## TbCo9Si4 (I4/mcm, 56 atoms per cell, polycrystal, 295 K, powder X-ray diffraction)
Measured results
volume of the unit cell: 689.4 Å³, or 12.31 Å³ per atom

## MgTi2O4 (tetragonal distorted spinel, P41212, Z = 4, 200 K, neutron powder diffraction)
Measured results
volume of the unit cell: 306.3 Å³, or 10.94 Å³ per atom

## HfN (Fm-3m, Z = 4, powder X-ray diffraction)
Measured results
volume of the unit cell: 92.78 Å³, or 11.60 Å³ per atom

## K2SnHgSe4 (I-42m, Z = 2, diffraction)
Measured results
volume of the unit cell: 452.4 Å³, or 28.27 Å³ per atom

## Sb (A7, alpha-arsenic type, R-3m, hexagonal axes, 6 atoms per cell)
Measured results
volume of the unit cell: 180.1 Å³, or 30.02 Å³ per atom

## MoNCl3 (P-1, 20 atoms per cell, diffraction)
Measured results
volume of the unit cell: 489.9 Å³, or 24.49 Å³ per atom

## Tm (hcp, P63/mmc, 2 atoms per cell, polycrystal, 293 K, X-ray diffraction)
Measured results
volume of the unit cell: 60.28 Å³, or 30.14 Å³ per atom

## SnH10C6S2N2 (Pbcn, 84 atoms per cell, 174 K, diffraction)
Measured results
volume of the unit cell: 1016 Å³, or 12.09 Å³ per atom

## BaTiSi3O9 (benitoite, P-6c2, 28 atoms per cell)
Measured results
volume of the unit cell: 372.7 Å³, or 13.31 Å³ per atom

## RbBr (rock-salt, Fm-3m, 8 atoms per cell)
Measured results
volume of the unit cell: 320 Å³, or 40.00 Å³ per atom

## BiCoO3 (tetragonal perovskite, P4mm, 5 atoms per cell, above the Néel temperature)
Measured results
volume of the unit cell: 65.7 Å³, or 13.14 Å³ per atom

## CuCl (F-43m, 8 atoms per cell, neutron diffraction)
Measured results
volume of the unit cell: 158.7 Å³, or 19.84 Å³ per atom